Simulation summary

Crystal & Space group & System & observed & Theory & Remark & Result \\
\hline
HoIr & Pm-3m & - & volume 19.36 Å³/atom (diffraction) & MACE-MPA-0 (a learned potential that was trained on PBE), at its own relaxed structure and not DFT's & - & V/N 19.9 Å3/atom \\
Sc(OH)Br2·5H2O & P-1 & - & - & r²SCAN+rVV10 & - & bulk modulus 23 GPa \\
alpha-magnesium silver antimonide & - & H interstitial & - & r²SCAN with HSE06 band edges & further charges may be stable & (−/+) transition level above the valence band 0.27 eV; (−/+) transition level below the conduction band 0.02 eV \\
ZrNbN & P4/nmm & - & - & DFT-PBEsol & - & average DOS within approximately ±0.2 eV of the Fermi level 0.450 states/eV per atom \\
Ga3O3(PO4) & R3m & Sm-on-Ga substitution & - & r²SCAN with HSE06 band edges & further charges may be stable; 4f levels left out & (0/+) donor level above the valence band 1.48 eV; donor ionization energy (0/+) 3.96 eV \\
amorphous Al39Ba25Zr20Si16 oxide & - & - & - & r²SCAN+rVV10 & a learned potential made the glass; this method failed its lab check; its conductivities tend to be low & Allen–Feldman thermal conductivity κ_AF at T = 600 K 0.786 W/m·K \\
CsKSeO3 & P-3m1 & - & - & DFT-HSE06 & - & calculated minimum vertical gap between the valence and conduction bands 5.77 eV; bandgap calculated with spin–orbit coupling (SOC) 5.59 eV \\
CaLa2HfP4 & P2/m & - & - & DFT-r2SCAN & - & absorption cross section per unit volume of a small sphere in water from 400 to 700 nm 12 μm²/μm³; absorption cross section per unit volume of a small sphere in water from 700 to 1350 nm 5.0 μm²/μm³ \\
SrRhRuO6 & P312 & - & - & DFT-r2SCAN & - & lattice vibrational free energy at 50 K 66 meV atom⁻¹; lattice vibrational free energy at 100 K 64 meV atom⁻¹; lattice vibrational free energy at 200 K 54 meV atom⁻¹; lattice vibrational free energy at 298 K 37 meV atom⁻¹; lattice vibrational free energy at 600 K -52 meV atom⁻¹; lattice vibrational free energy at 1000 K -225 meV atom⁻¹ \\
ilmenite-type NiMnO3 & - & double counting: following, bands: r2scan, kelvin: 600, wavelength: 633 & - & r²SCAN+DMFT at 600 K with no U on the anions, paramagnetic, at long wavelengths & - & long-wavelength index of refraction from dynamical mean-field theory 2.46 \\
CsPuCl4 & P21/c & - & - & r²SCAN+U & - & E_form -2.39 eV/atom \\
KSc3Te5 & C2/m & - & - & r²SCAN+rVV10 & - & main component V_zz of the EFG tensor at K -0.87 ×10²¹ V/m²; asymmetry parameter of the electric field gradient at K 0.28; size of the K NMR quadrupolar coupling C_Q 1.27 MHz; highest nuclear quadrupole resonance frequency of potassium 0.641 MHz \\
VCrRh & P4/nmm & - & - & DFT-r2SCAN & - & absorptive part ε_2 of the interband dielectric function averaged from 800 to 2500 nm 46 \\
TcMnB2 & I41md & - & - & DFT-r2SCAN & - & calculated electronic band gap 0.00 eV \\
Fe2BeSi3 & P-3m1 & - & - & DFT-r2SCAN & - & V/N 10.1 Å3/atom \\
amorphous Zr47Ti31Hf11Mg11 oxide & - & - & - & r²SCAN+rVV10 & a learned potential made the glass & mass per unit volume 5.35 g/cm3 \\